* AgAl$_3$Co [P3m1, No. 156]: DFT (r2SCAN) elastic constant C$_{33}$ 252.5 GPa, elastic constant C$_{44}$ 76.48 GPa, unscreened plasma energy averaged over polarisation directions 4.606 eV, in-plane Drude plasma frequency 5.038 eV, free-carrier plasma energy in the c direction 3.589 eV, bulk resistivity × MFP, directional mean 16.70 10⁻¹⁶ Ω m²
* Cl$_4$Cs$_2$F$_2$Hf [C2/m, No. 12]: r2SCAN+rVV10 ε(0) 5.2
* BaRa [Pm$\bar{3}$m, No. 221]: PBEsol with the coupling to phonons electronic heat capacity coefficient γ$_{el}$ 6.77 mJ/(mol K²)
* gamma′-tetranickel nitride: DFT-PBEsol formation energy from the elements 0.04 eV atom⁻¹
* InOF (indium oxyfluoride) [Fddd, No. 70]: DFT (r2SCAN) net magnetization 0.00 μB/atom
* Ru (ruthenium), under an applied pressure of 3 GPa: DFT (LDA) calculated VBM–CBM gap 0.00 eV; vs measured: Ru (hexagonal, P63/mmc) at ambient pressure: band gap = 0 eV (a metal, no gap)
* Ca$_2$N$_2$Zn [I4/mmm, No. 139]: DFT (LDA) volume 15.1 A^3/atom; vs measured: volume = 16.26 Å³/atom (diffraction)
* C$_2$NTaTi$_2$ [P$\bar{3}$m1, No. 164]: DFT-PBEsol compression modulus 300 GPa
* Au$_5$Li [F$\bar{4}$3m, No. 216]: DFT (r2SCAN) formation energy from the elements -0.14 eV atom⁻¹
* GaAs with 10^17 beryllium dopant atoms per cubic centimetre, synthesized at 750 °C with the anion share set to 0.6: r2SCAN (remark: in holes, at the solubility limit) log₁₀(doping limit/cm⁻³) 20.64
* CdAs$_2$ (cadmium diarsenide) [I4$_1$22, No. 98], -2.4% (001) biaxial strain: PBE+D3 strain energy E$_s$ 4.961 meV/atom, average in-plane stress (tensile positive) -1.343 GPa
* GeO$_6$Sr$_2$Ti [Fm$\bar{3}$m, No. 225]: DFT-PBEsol (remark: doubtful) hole effective mass (harmonic mean over directions) 1.054 m0
* AcAsO$_4$ [I4$_1$/a, No. 88]: DFT (r2SCAN) ρ 7.07 g/cm3, formation energy with respect to competing phases 27 meV/atom, atomization energy per atom 5.58 eV atom⁻¹
* CsCl-type CuPd, -1% strain applied along the [110] axis: DFT (LDA) calculated VBM–CBM gap 0.00 eV; vs measured: unstrained CuPd (Pm-3m): band gap = 0 eV (metallic, no gap)
* LaRu$_2$Si$_2$ [I4/mmm, No. 139]: DFT-PBEsol (remark: without LO-TO splitting) maximum zone-center phonon frequency (no LO-TO splitting) 398 cm^-1
* B$_2$PSb [R3m, No. 160], -1.5% strain applied along the [0001] axis: PBEsol on HSE06 bands + SOC (remark: doubtful) μ$_p$ at room temperature (isotropic average) 2313 cm²/Vs, hole mobility along the stress direction at room temperature 1015 cm²/Vs, average hole mobility perpendicular to the stress at room temperature 2962 cm²/Vs